Formula, Space group, System, Method, Remark, Result, measured
Be₄B (tetraberyllium boride), P4/nmm, -, DFT (PBEsol), -, PBEsol (∂P/∂T)_V at room temperature 3.92 MPa/K, -
α-GeTe, R3m, -1% biaxial strain in the (0001) plane, PET-OMAD-S (machine-learned potential), -, V/N 26 Å³/atom, unstrained GeTe (Fm-3m): volume 27.27 Å³/atom (diffraction)
Pt₃Ni₂Pr, P6/mmm, -, DFT (r2SCAN), -, density ρ 14.04 g/cm^3; ΔE vs. competing phases -19 meV per atom; D(E_F) 0.86 per eV per atom, -
AlInP₂, P4̄m2, -, PET-OMat-S (machine-learned potential), -, V/N 23 Å³/atom, -
B2 lithium iodide, -, -, DFT (PBEsol), -, density ρ 4.021 g/cm^3; mean NN distance 3.299 angstrom; unit-cell edge length a 3.809 angstrom; shortest Li nearest-neighbor distance 3.299 angstrom, "LiI (Fm-3m): density 4.061 g/cm³ (single crystal, 298 K)"
CsCl-type InSb, Pm-3m, -, DFT (r2SCAN), -, magnetic moment 0.0 μB/atom, -
Zn₂HgS₂Te, P3m1, -, Stillinger-Weber (force field), -, V/N 25 Å³/atom, -
zinc-blende AlP, F-43m, +1% biaxial strain in the (001) plane, B3LYP, -, calculated smallest direct gap 4.641 eV, "unstrained AlP (F-43m): smallest direct gap 3.6 eV (298 K, at zone centre)"
CuBa, P6₃/mmc, -, DFT (r2SCAN), -, density ρ 4.65 g/cm^3; cohesive energy 3.01 eV atom⁻¹; D(E_F) 0.525 per eV per atom, -
CoThBN, P4/nmm, -, linear response in PBEsol, -, electron-phonon coupling parameter λ_el-ph 0.32, -
FeBaNaH₇, Pmn2₁, -, DFT (r2SCAN), -, density ρ 3.26 g/cm^3; cohesive energy 2.74 eV atom⁻¹, -
alpha-TeO2, P41212, -, r2SCAN+U, -, density ρ 5.86 g/cm^3, "density 5.99 g/cm³ (paratellurite, 298 K)"
CsNaPdP2, C2/m, -, r2SCAN+rVV10, -, lowest Γ-point optical vibrational wavenumber 27 1/cm; highest Γ-point phonon frequency including LO–TO splitting 527 1/cm, -
ZrTiNb2N4, I-4m2, -, revPBE, doubtful: it includes the strain energy of another functional's geometry, ΔH_f -1.4 eV atom⁻¹, -
delta′-niobium(III) nitride, -, -, DFT (PBEsol), -, electron-phonon resistivity at 300 K 15 μΩ-cm, NbN (phase not stated): resistivity 78 μΩ cm
BN (boron nitride), P6₃/mmc, -, PET-OMAD-S (machine-learned potential), -, energy relative to zinc blende 1701 meV per atom, -
beta-tin difluoride, P2₁2₁2₁, -, hybrid DFT (HSE06), -, calculated E_g 4.2 eV, -
AlB₃O₆ (aluminium metaborate), P1̄, -, r2SCAN+rVV10, -, density ρ 2.82 g/cm^3; ΔE vs. competing phases 56 meV per atom; cohesive energy 6.72 eV atom⁻¹, -
AlLiK₂P₂, Ibam, -, DFT (r2SCAN), -, density ρ 2.09 g/cm^3; ΔE vs. competing phases -76 meV per atom; cohesive energy 3.07 eV atom⁻¹, -
Ga₂Cu₄La, I4/mmm, -, DFT (r2SCAN), -, density ρ 8.11 g/cm^3; cohesive energy 3.85 eV atom⁻¹; D(E_F) 0.351 per eV per atom, -
CdNa₂O₂, Pnc2, -, DFT (r2SCAN), -, ΔH_f -1.3 eV atom⁻¹, -
GaScN₂, R3̄m, -1% equibiaxial strain in (0001), revTPSS, -, calculated E_g 1.4 eV, -
carobbiite (potassium fluoride), -, -1.5% equibiaxial strain in (001), PW91, -, E_strain 1.938 meV per atom; half-trace of the in-plane stress tensor (compression negative) -1.152 GPa, -
cubic Laves phase W₂Zr, -, +0.5% equibiaxial strain in (110), DFT (PBE), -, DOS near E_F (about ±0.2 eV) 0.462 states/eV per atom, -
TlGa2AsSe6, P1, -, r2SCAN+rVV10, -, static dielectric constant ε_0 17, -
cubic niobium stannide, -, -, PET-OMAD-S (machine-learned potential), -, ΔH_f -0.2 eV atom⁻¹, "NbSn0.3333 (alloy, Pm-3n): formation enthalpy -21.59 kJ/mol (298 K, Knudsen effusion mass spectrometry at high temperature)"
Au₂EuF₈, I422, -, DFT (r2SCAN), -, calculated E_g 0.0 eV, -
HgK₄O₂F₂, I4/mmm, -, r2SCANh, -, calculated minimum direct band gap 3.44 eV; density ρ 3.93 g/cm^3, -
CsCl-type HgPr, -, -, DFT (PBE), -, density ρ 9.81 g/cm^3; ΔE vs. competing phases -144 meV per atom; D(E_F) 1.10 per eV per atom, -
Ta₂N₃, Pnma, -, DFT (PBE), -, ΔH_f -0.8 eV atom⁻¹, -
TaC₂, P6/mmm, in the unit cell of TaB₂, DFT (r2SCAN), -, "DOS near E_F (about ±0.2 eV) 0.456 states/eV per atom; ⟨v_F⟩ 8.271 10⁵ m/s; direction-averaged Drude plasma frequency 10.20 eV; bare in-plane plasma frequency ω_p,ab 10.49 eV; bare c-axis plasma frequency ω_p,c 9.598 eV; (ρλ)_avg over directions 4.442 10⁻¹⁶ Ω m²", -
GaBAs₂, R3m, "biaxially strained by -2.25% in the (0001) plane, cell otherwise fixed", DFT (LDA), doubtful: the gap is so narrow that the bands may be crossed or inverted, calculated E_g 0.1 eV, -